First-principles data

Formula  Symmetry  Case  Theory  Remark  Result  experiment
SrAlSiH  P3m1, no. 156  -  DFT (r2SCAN)  -  pressure dependence ∂ν_i/∂P of the highest-frequency vibration 9.5 cm-1/GPa; Gruneisen parameter of the highest phonon mode 0.38; minimum of −∂ln ω_i/∂ln V over modes with ω_i ≥ 50 cm-1 0.01; B 52 GPa  -
Ba2Mn(AsO4)2  P21/c, no. 14  -  r2SCAN+U  -  mean Ba Bader volume 25.7 Å³; mean Mn Bader volume 10.4 Å³; mean As Bader volume 7.8 Å³; mean O Bader volume 16.6 Å³  -
YScGe2  Amm2, no. 38  -  DFT (r2SCAN)  -  computed energy gap 0.00 eV  -
ScInN2  Pmmn, no. 59  -  DFT (r2SCAN)  doubtful  effective mass of electrons 0.75 m₀  -
ω-titanium  -  -  DFT (r2SCAN)  -  Θ_D (elastic) 500.3 K  Ti (phase not stated): Debye temperature 420 K (low temperature limit)
ScZrFe  C2/m, no. 12  -  DFT (r2SCAN)  -  antiferromagnetic ordering temperature 572 K; MFA critical temperature T_c 1190 K; T_CW 955 K; spin-wave bandwidth 863 meV; maximum magnon velocity 51 km/s; slowest magnon speed 31 km/s  -
NbIr3 contact to AlSb(110)  -  -  r2SCAN with HSE06 band edges  this method failed its lab check  E_c − E_F at the interface 1.06 eV; E_F − E_v at the interface 0.51 eV  -
orthorhombic perovskite barium cerate  Pnma, no. 62  -  DFT (r2SCAN)  -  average volume per atom 17.1 Å^3/atom  volume 17.02 Å³/atom (298 K, diffraction)
Rb2Gd4Cu4S9  C2/m, no. 12  -  DFT (r2SCAN)  -  vibrational Helmholtz free energy at 50 K 30 meV per atom; vibrational Helmholtz free energy at 100 K 25 meV per atom; vibrational Helmholtz free energy at 200 K 4 meV per atom; vibrational Helmholtz free energy at 298 K -27 meV per atom; vibrational Helmholtz free energy at 600 K -167 meV per atom; vibrational Helmholtz free energy at 1000 K -412 meV per atom  -
Hg2Cd3S4Se  R3m  +1% biaxial strain in the (0001) plane  Stillinger-Weber (force field)  without LO-TO splitting  highest phonon wavenumber at q = 0 (without LO–TO splitting) 370 cm^-1  -
C3H7NO7Zn  P212121, no. 19  -  r2SCAN+rVV10 shifted to the HSE06 gap  -  index of refraction along a at a wavelength of 589 nm 1.57; refractive index n along [010] at λ = 589 nm 1.57; c-axis refractive index at 589 nm 1.53  -
FrNiP3O9  R32, no. 155  -  hybrid DFT (HSE06)  -  magnitude of the largest Ni magnetic moment within atomic spheres 1.76 μ_B  -
strontium titanate (SrTiO3)  P4mm, no. 99  Al_Ti, at the allowed chemical potentials that minimize its formation energy  r2SCAN with HSE06 band edges  By its imaginary polar vibration the perfect crystal would distort at 0 K, and these numbers are for the undistorted form  energy of formation for net charge +1 with the electron chemical potential at the VBM 0.58 eV  -
Sr2PdAu  P21/m, no. 11  -  DFT (r2SCAN)  -  Re ε_r at 633 nm wavelength -3.4; imaginary part of the relative permittivity at 633 nm 14  -
GeSb2Se4  R-3m, no. 166  -  HSE06+SOC  -  intrinsic thermopower at 300 K -48 uV/K  -
CoCu3Be4  Im-3m, no. 229  -  DFT (r2SCAN)  -  mass per unit volume 6.34 g/cm^3; energy relative to competing phases 2 meV per atom; cohesive energy E_c 4.11 eV/atom; DOS(E_F) 0.22 per eV per atom  -